Simulation summary

YSb (R-3m)
functional: r2SCAN+rVV10
net spin moment: 0.00 μ_B/atom

K2TiF6 (#164)
functional: r2SCAN+rVV10
net spin moment: 0.00 μ_B/atom

MgSb2O6 (#162)
functional: r2SCAN+rVV10
net spin moment: 0.00 μ_B/atom

Na3BeH5 (I4/mcm)
functional: r2SCAN
net spin moment: 0.00 μ_B/atom

Ti2RuCuP2 (#115)
functional: r2SCAN+rVV10
net spin moment: 0.00 μ_B/atom

Zn2FeO3 (Imm2)
functional: r2SCAN+U
net spin moment: 0.00 μ_B/atom

KZnSb (#194)
functional: HSE06
net spin moment: 0.00 μ_B/atom

VSe (#194)
functional: HSE06
remark: not the ground state
net spin moment: 1.48 μ_B/atom

ZnBe2N2 (#115)
functional: r2SCAN
net spin moment: 0.00 μ_B/atom

Zr2Nb5Zn (#123)
functional: r2SCAN
net spin moment: 0.00 μ_B/atom

SrHfTe3 (#62)
functional: r2SCAN+rVV10
net spin moment: 0.00 μ_B/atom

LiLuZnWO6 (#146)
functional: HSE06
net spin moment: 0.00 μ_B/atom

GaOBr (#59)
functional: r2SCAN+rVV10
net spin moment: 0.00 μ_B/atom

L12 TiPt3 (Pm-3m)
functional: PBE
net spin moment: 0.00 μ_B/atom

Mn2SeTe (#187), +2.4% isotropic strain within the (0001) plane
functional: PBE
net spin moment: 0.00 μ_B/atom

Ba2LaFe3O9 (#164), P = 2.5 GPa
functional: PBE
net spin moment: 0.67 μ_B/atom

PbPd2Te6 (P-3m1)
functional: r2SCAN
net spin moment: 0.00 μ_B/atom

CaUF5 (#19)
functional: r2SCAN
remark: the magnetic order is undecided
net spin moment: 0.43 μ_B/atom

CaZnSn (P63mc)
functional: PBE
net spin moment: 0.00 μ_B/atom

LiLuO2 (#10)
functional: PBE0
net spin moment: 0.00 μ_B/atom

CsTlTe2 (I4/mcm)
functional: PBE
net spin moment: 0.00 μ_B/atom

Ca2MgN2 (#60)
functional: r2SCAN
net spin moment: 0.00 μ_B/atom

gamma-NaFeO2
functional: r2SCAN+U
net spin moment: 0.00 μ_B/atom
experimental value: NaFeO2 (R-3m): saturation moment per atom = 1.25 μB (in a saturating field, pulsed-field magnetization to 25 T)

K2CdIn2Bi4 (Cmce)
functional: r2SCAN+rVV10
net spin moment: 0.00 μ_B/atom